HSE06 run on tetragonal Zr3W2 in I4/mmm (remark: without LO-TO splitting) finished: top zone-centre optical mode = 223 1/cm
HSE06 run on antifluorite Mg2Si, Si vacancy (remark: further charges may be stable) finished: (+2/+1) double donor level above the valence band = 0.52 eV, (+2/+1) double donor level below the conduction band = 0.04 eV, (+1/0) donor level above the valence band = 0.56 eV, (+1/0) donor level below the conduction band = 0.00 eV
HSE06 run on triclinic Ca4Mn3TiO10 in P1 finished: largest absolute integrated magnetization in any Mn atomic sphere = 3.92 μB
r²SCAN run on trigonal SrZnAsO in P-3m1, at T = 300 K finished: lattice thermal conductivity κL = 8.3 W/(m·K), lattice thermal conductivity without isotope scattering = 8.4 W/(m·K), lattice thermal conductivity at a crystallite size of 100 nm = 4.7 W/(m·K), lattice component of thermal diffusivity = 4.3 mm²/s, constant-volume volumetric heat capacity ρc_v = 1.92 MJ/(m³ K), heat-capacity-weighted relative anharmonic linewidth (% of phonon frequency) = 2.1
r²SCAN with HSE06 band edges run on amorphous Al2O3/largely disordered MgRu interface, interfacial oxygen 4.5 nm⁻² (remark: a learned potential made the glass; doubtful) finished: ΦBp = 4.811 eV
HSE06 run on triclinic CuNb3O8 in P-1 finished: calculated minimum vertical gap between the valence and conduction bands = 1.87 eV; vs lab value: CuNb3O8 (P21/c): smallest direct gap = 1.45 eV (powder, optical absorption edge)
WC run on rhombohedral Ti2Hf5C7 in R3m finished: calculated band gap = 0.58 eV
r²SCAN run on tetragonal Ca2ScPt4Si3 in P-4m2 finished: reflectivity for light of wavelength 450 nm = 39 %, reflectivity for light of wavelength 550 nm = 45 %, reflectivity for light of wavelength 633 nm = 45 %, reflectivity for light of wavelength 650 nm = 46 %
r²SCAN+SOC run on Pb2Te3 in C2/c (remark: The undoped crystal's own electrons and holes change the coefficient by 10 μV/K or more up to 10¹⁸ per cm³ at 300 K, up to 10¹⁹ at 600 K and up to 10²⁰ at 900 K, and the second set's often at heavier doping and lower temperature too. Those values hang on the gap, and on giving electrons and holes the same relaxation time. r2SCAN usually makes a gap too narrow. HSE06 gives these bands a gap of 0.42 eV) finished: intrinsic conductivity normalised by the scattering time τ along the axis of highest σ at room temperature = 0.022 ×10¹⁸ per Ω m s, intrinsic conductivity normalised by the scattering time τ along the axis of highest σ at 600 K = 0.91 ×10¹⁸ per Ω m s, intrinsic conductivity normalised by the scattering time τ along the axis of highest σ at 900 K = 3.8 ×10¹⁸ per Ω m s, relaxation-time-normalized conductivity at room temperature (undoped, second-highest principal value) = 0.017 ×10¹⁸ per Ω m s, relaxation-time-normalized conductivity at 600 K (undoped, second-highest principal value) = 0.77 ×10¹⁸ per Ω m s, relaxation-time-normalized conductivity at 900 K (undoped, second-highest principal value) = 3.3 ×10¹⁸ per Ω m s
WC run on orthorhombic SrIrRh in Imma finished: electronic density of states near the Fermi level (within about 0.2 eV) = 1.046 states/eV per atom
PBEsol run on Fe2BiSbO8 in Immm, +2.4% uniaxial strain along [100] finished: lowest zone-center optical phonon frequency (negative if imaginary) = 23.81 1/cm
HSE06 run on orthorhombic SiSe in Cmc21 finished: min[E_CB2(k) − E_CB1(k)] for k near the CBM (HSE06, up to 5 eV) = 1.14 eV
r²SCAN+rVV10 run on BS in C2/m, (20-1) surface finished: surface ionization potential = 5.73 eV
DD-RSH-CAM run on Al2WO6 in P42/mnm, Mo substituting for W, 1 in 4 finished: calculated largest gap near EF = 3.776 eV, calculated energy separation between the highest filled and lowest empty states = 3.776 eV
r²SCAN run on orthorhombic Ta4W3Mo in Pmmm finished: mean Ta Bader volume = 14.9 Å^3, mean W Bader volume = 19.0 Å^3, mean Mo Bader volume = 17.5 Å^3
PBEsol run on orthorhombic MgPdGa in Pnma, (100) surface plane, 5.8 Å slab finished: electronic density of states near the Fermi level (within about 0.2 eV) = 0.480 states/eV per atom